Calculated properties

* α-Si3N4, temperature: 300: PBEsol κ_lat,c (300 K, BTE, PBEsol) 142.81 W/m-K; vs measured: thermal conductivity 59 W/(m K) (300 K)
* cubic Cd3BeTe4 [No. 215], temperature: 300: PBEsol κ_lat,c (300 K, BTE, PBEsol) 4.62 W/m-K